Simulation summary

crystal & space group & functional & remark & highest-frequency Γ mode without LO–TO splitting [1/cm] & experimental value \\
\hline
Ba$_2$ZnSn & Fm-3m & GGA-PBEsol & without LO-TO splitting & 101 & - \\
IrSi$_3$As$_2$ & P1 & r²SCAN & without LO-TO splitting & 518 & - \\
Mn$_4$Ta$_2$O$_9$ & P-3c1 & r2SCAN+U & without LO-TO splitting & 781 & highest zone-centre phonon = 789 cm⁻¹ (polycrystal, 295 K, Raman) \\
AgCuF$_6$ & R-3 & r²SCAN & without LO-TO splitting & 514 & - \\